In the lab, RuTe2 (Pa-3) shows a band gap of 0.39 eV (single crystal, optical absorption). At the r2SCAN + SOC level, cubic ruthenium ditelluride shows an Eg (r2SCAN+SOC) of 0.28 eV.

At the r2SCAN + SOC level, LiTl2CuS2 (#72) shows an Eg (r2SCAN+SOC) of 0.48 eV.

At the r2SCAN + SOC level, BaCaPb (#62) shows an Eg (r2SCAN+SOC) of 0.32 eV.

At the r2SCAN + SOC level, lithium oxalate (Li2C2O4) (#14) shows an Eg (r2SCAN+SOC) of 4.00 eV.

At the r2SCAN + SOC level, Ba3MgRe2N6 (#164) shows an Eg (r2SCAN+SOC) of 1.43 eV.

According to r2SCAN + SOC, C12H11Cl2HgNO3 (P-1) has an Eg (r2SCAN+SOC) of 2.72 eV.

At the r2SCAN + SOC level, C10H18O6 (#14) shows an Eg (r2SCAN+SOC) of 5.61 eV.

According to r2SCAN + SOC, Cs2RbKF4 (#10) has an Eg (r2SCAN+SOC) of 6.27 eV.

At the r2SCAN + SOC level, RbK2YCl6 (#146) shows an Eg (r2SCAN+SOC) of 6.01 eV.

At the r2SCAN + SOC level, Ca6Si2NF (#225) shows an Eg (r2SCAN+SOC) of 0.38 eV.

According to r2SCAN + SOC, RbNaCd3S4 (Cm) has an Eg (r2SCAN+SOC) of 1.79 eV.

At the r2SCAN + SOC level, BaBi(SeO3)2Cl (#36) shows an Eg (r2SCAN+SOC) of 3.42 eV.

At the r2SCAN + SOC level, KLa5S8 (#82) shows an Eg (r2SCAN+SOC) of 2.32 eV.

According to r2SCAN + SOC, NaAg2InF6 (#14) has an Eg (r2SCAN+SOC) of 2.03 eV.